Formula & Space group & System & Method & Volume [Å³/atom] & lab value \\
\hline
orthorhombic Zr5NbC2As2 & #38 & - & PET-OMat-S (machine-learned potential) & 17.0 & - \\
Sr2CaGa2 & P4/mbm & - & DFT-r2SCAN & 32.7 & - \\
tetragonal AlBN2 & #115 & at 2.5 GPa & DFT-PBEsol & 8.0 & - \\
orthorhombic ZnBe2Se3 & #36 & - & r2SCAN+rVV10 & 18.7 & - \\
Ti3Ni3N & Fd-3m & - & DFT-r2SCAN & 11.8 & - \\
trigonal NbW3Se7Te & #156 & - & r2SCAN+D3(BJ) & 21.5 & - \\
trigonal Au5Ag4Sb & #156 & at 16 GPa & DFT-HSE06 & 18.3 & - \\
RaCaDy4O8 & Pmc21 & - & PBE0 & 15.1 & - \\
Ga5P3Te3 & Pmm2 & - & r2SCAN+rVV10 & 24.5 & - \\
CaSbAsO6 & P-31m & - & DFT-r2SCAN & 12.5 & - \\
RbAu(SeO4)2 & P-1 & - & DFT-r2SCAN & 16.2 & RbAu(SeO4)2 (C2/m): volume = 15.55 Å³/atom (diffraction) \\
alpha-AgAlO2 & - & -2.25% uniaxial strain along [1-100] & PET-OMAD-S (machine-learned potential) & 10.8 & unstrained AgAlO2 (P63/mmc): volume = 11.09 Å³/atom (diffraction) \\